Computed values

* orthorhombic CaLiP [#62]: the RPA on formation and cohesion (on r2SCAN's orbitals) RPA atomization energy per atom 3.27 eV/atom, energy of formation from the elements within the RPA -1.164 eV/atom
* K4PbSi2Se6 [C2]: r2SCAN+rVV10 closest Si–Se contact distance 2.29 Å, closest Pb–Se contact distance 3.12 Å, closest K–Se contact distance 3.17 Å
* Sr2CaRhO6 [P21/c]: HSE06 hybrid DFT calculated energy band gap 1.3 eV
* film of crystalline HfNb on HfO2, with 7 O/nm² at the interface: r2SCAN with HSE06 band edges (remark: a learned potential made the glass; doubtful) p-type SBH 4.258 eV
* orthorhombic PtBaAs2 [#63], (110)-oriented surface, top layer Ba, then As: r2SCAN meta-GGA surface energy σ 0.7 J/m²
* rhombohedral SmNa3Br6 [#148], at 300 K: r2SCAN+rVV10 50% thermal conductivity accumulation frequency at 100 nm grain size 28 1/cm, 90% thermal conductivity accumulation frequency at 100 nm grain size 67 1/cm
* NiFeTeO6 [P42nm], at 600 K: r2SCAN+U lattice contribution to the thermal conductivity 6.0 W/(m·K), κ_L (isotopically pure) 6.1 W/(m·K), polycrystalline lattice thermal conductivity (100 nm grain size) 4.8 W/(m·K), phonon thermal diffusivity 1.7 mm²/s, ρc_v 3.62 MJ/(m³ K), C_v-weighted anharmonic phonon linewidth as % of frequency 2.9
* trigonal ordered GaTe0.5S0.5 [#164], +2.25% shear strain between [1-100] and [0001]: r2SCAN+D3(BJ) total energy per atom referenced to zero strain 0.420 meV per atom, stress in shear 0.228 GPa
* tetragonal Sc3P2Se [#139]: r2SCAN meta-GGA bandwidth of hyperbolic dispersion 0.00 eV, average interband ε₂ between 800 and 2500 nm 2.7
* orthorhombic TaSe5 [#63]: HSE06 hybrid DFT calculated energy band gap 0.0 eV
* CrNpSe4 [P2/m]: r2SCAN+rVV10 magnitude of the Cr spin magnetic moment with spin-orbit coupling 2.84 μB, magnitude of the Np spin magnetic moment with spin-orbit coupling 2.53 μB, magnitude of the Se spin magnetic moment with spin-orbit coupling 0.17 μB
* orthorhombic Cu3PdBa4 [#25]: r2SCAN meta-GGA ρ × λ (worst axis) 37.6 ×10⁻¹⁶ Ω m²
* rhombohedral Pu3CuLi4S8 [#166]: r2SCAN meta-GGA ρ × λ (worst axis) 111 ×10⁻¹⁶ Ω m², charge-current spin polarization P_j 100 %
* B2 TiCo [Pm-3m]: PET-OMat-S (machine-learned potential) K_0 146 GPa; vs experiment: bulk modulus = 154 GPa
* orthorhombic MnRb2O3 [#63], at 300 K: r2SCAN+U median velocity of phonons carrying heat along the best-conducting direction 3.6 km/s, median lifetime of phonons carrying heat along the best-conducting direction 0.72 ps
* Fd-3m Si(111) on a P213 OsSi(100) substrate, coincidence cell 2: r2SCAN+rVV10 with HSE06 band edges VBM of the film relative to the substrate -0.556 eV, CBM of the film relative to the substrate -0.234 eV
* ScHSSe [Cmc21], +3% biaxial strain in the (010) plane: r2SCAN+rVV10 CBM effective mass 1.07 m_e
* tetragonal RhIrCr2Nb4 [#123]: DFT (PBEsol) average volume per atom 15 Å³/atom
* YZr2Ga [Cmcm]: r2SCAN meta-GGA shear modulus G 32 GPa, Young's modulus of elasticity 85 GPa
* orthorhombic Cd3TeSe2 [#43]: G₀W₀@r2SCAN N_v*K* (electrons, G_0W_0) 0.9, G0W0 electron effective mass along the lightest direction 0.11 m_e, electron effective mass m* from one-shot GW along the axis of largest mass 0.11 m_e, assured electron Fermi-surface complexity factor N_v*K* at the G₀W₀ level 0.9, assured conduction-band density of states effective mass in the G0W0 approximation 0.11 m_e
* half-Heusler CuMgSb: r2SCAN meta-GGA Mg RMS displacement per axis at 0 K 0.061 Å, Cu RMS displacement per axis at 0 K 0.046 Å, Sb RMS displacement per axis at 0 K 0.036 Å
* a-Al0.62Si0.28Zr0.1O1.69: r2SCAN+rVV10 (remark: a learned potential made the glass; this method failed its lab check; its conductivities tend to be low) 600 K thermal conductivity by the Allen-Feldman (AF) method 1.36 W/(m·K)
* tetragonal MoCu2Se4 [#111]: r2SCAN+rVV10 1L electron affinity 4.36 eV, layer thickness between outermost atomic planes 2.81 Å, strain ε of the layer when freed from the bulk 0.0 %, interlayer distance in the bulk crystal 5.48 Å, minimum interatomic separation between neighbouring layers 3.78 Å
* monoclinic C16H14Ag2CuN6 [#15]: r2SCAN+rVV10 heat of formation 0.1 eV/atom
* monoclinic GaSeBr7 [#7]: r2SCAN+rVV10 density of states effective mass for electrons 6.0 m_e, effective density of states for electrons at T = 300 K 3.7e+20 cm⁻³, ΔE to next CB 0.00 eV, hole effective mass m_h* 4.7 m_e, valence band DOS mass 4.9 m_e, N_V (300 K) 2.7e+20 cm⁻³
* Sc5Co4Ni [P4/mmm]: r2SCAN meta-GGA small-sphere absorption in water over the 400–700 nm range 13 μm²/μm³, small-sphere absorption in water over the 700–1350 nm range 7.7 μm²/μm³
* orthorhombic nickel tungsten oxide [#18]: r2SCAN+U maximum local magnetic moment 1.68 μB, magnetic polarization J 0.00 T, energy of the lowest non-ferromagnetic order relative to the ferromagnetic state -1.9 meV per magnetic atom; vs experiment: NiWO4 (P2/c): ordered moment = 2.25 μB (for Ni, by neutron diffraction, on a single crystal)
* Tl2CN2 [P-1], neutral Tl vacancy (site 2 of 3), 30-atom cell, from the pure elements: r2SCAN+SOC formation enthalpy 1.5 eV
* tetragonal ordered CdGe0.5Si0.5As2 [#82], holes: r2SCAN + spin-orbit coupling (remark: The undoped crystal's own electrons and holes change the coefficient by 10 μV/K or more up to 10¹⁸ per cm³ at 900 K, and the second set's often at heavier doping and lower temperature too. Those values hang on the gap, and on giving electrons and holes the same relaxation time. r2SCAN usually makes a gap too narrow. HSE06 gives these bands a gap of 1.01 eV) thermoelectric power (TEP) at 600 K with doping of 1e+18 per cubic centimetre 528 uV/K, thermoelectric power (TEP) at 600 K with doping of 1e+19 per cubic centimetre 341 uV/K, thermoelectric power (TEP) at 600 K with doping of 1e+20 per cubic centimetre 189 uV/K, thermoelectric power (TEP) at 600 K with doping of 1e+21 per cubic centimetre 85 uV/K
* orthorhombic CuPrGe2 [#63], (010)-oriented surface, top layer Pr, then Ge: r2SCAN meta-GGA electron work function 2.3 eV
* hexagonal boron nitride, nearest-neighbor C_B–Mg_B pair: r2SCAN meta-GGA metastable (0/−1) acceptor level above the valence band 4.44 eV
* tetragonal Sn2Sc2Ba2O [#139]: r2SCAN meta-GGA Ba 5d contribution to N(E_F) in states per eV per Ba atom 0.003, Sc 3d contribution to N(E_F) in states per eV per Sc atom 0.014, Sn 5s contribution to N(E_F) in states per eV per Sn atom 0.00, Sn 5p contribution to N(E_F) in states per eV per Sn atom 0.008, O 2p contribution to N(E_F) in states per eV per O atom 0.001